Task: estimate the GW (G0W0@r²SCAN) result for BiGaO3 (Pcca).
Answer: calculated least direct gap 3.60 eV, quasiparticle weight at valence top 0.77, quasiparticle weight at conduction bottom 0.82, calculated band gap with spin-orbit coupling 3.33 eV and calculated least direct gap with spin-orbit coupling 3.41 eV

Q: What does DFT-HSE06 give for CsYCd2Br8 (C2/m)?
A: The calculated least direct gap is 3.96 eV and the calculated band gap with spin-orbit coupling is 3.88 eV.

Q: What does DFT-HSE06 give for Ba2GaRuO6 (Fm-3m)?
A: The calculated least direct gap is 2.37 eV.

Task: estimate the r²SCANh result for wurtzite-stannite Cu2CdGeS4 (Pmn21).
Answer: calculated least direct gap 1.55 eV, calculated band gap with spin-orbit coupling 1.55 eV, density 4.62 g/cm³ and energy above competing phases -16 meV/atom
Measurements on it find a band gap of 2.05 eV (orthorhombic wurtzite-like, quoted from earlier experiment), a band gap of 2.04 eV (powder, external quantum efficiency edge) and a density of 4.6067 g/cm³ (orthorhombic, X-ray density).

Task: estimate the DFT-HSE06 result for high-pressure UO3.
Answer: calculated least direct gap 3.81 eV, calculated band gap with spin-orbit coupling 3.33 eV and calculated least direct gap with spin-orbit coupling 3.33 eV
As measured, UO3 (P21) has a band gap of 2.17 eV (experimental value quoted from Idriss). As measured, UO3 (phase not stated) has a band gap of 2.3 eV.

Q: What does DFT-HSE06 give for PbFCl-type SrIF?
A: The calculated least direct gap is 5.53 eV, the calculated band gap with spin-orbit coupling is 5.17 eV and the calculated least direct gap with spin-orbit coupling is 5.17 eV.

Task: estimate the DFT-HSE06 result for Mg2RuH6 (Fm-3m).
Answer: calculated least direct gap 4.53 eV and calculated band gap with spin-orbit coupling 4.47 eV

Task: estimate the DFT-HSE06 result for RbTlTiO3 (Cmcm).
Answer: calculated least direct gap 4.29 eV, calculated band gap with spin-orbit coupling 4.09 eV and calculated least direct gap with spin-orbit coupling 4.19 eV

Task: estimate the DFT-HSE06 result for Lu4Hf3O12 (P-1).
Answer: calculated least direct gap 6.14 eV, calculated band gap with spin-orbit coupling 6.12 eV and calculated least direct gap with spin-orbit coupling 6.12 eV

Q: What does DFT-HSE06 give for BaSr(SeO4)2 (R-3)?
A: The calculated least direct gap is 6.06 eV and the calculated band gap with spin-orbit coupling is 6.05 eV.

Q: What does DFT-HSE06 give for CaBi2Se4 (Pm)?
A: The calculated least direct gap is 1.12 eV and the calculated band gap with spin-orbit coupling is 0.55 eV.

Task: estimate the DFT-HSE06 result for Cu3Ti2Ta2O12 (C2/m).
Answer: calculated least direct gap 3.40 eV and calculated band gap with spin-orbit coupling 3.24 eV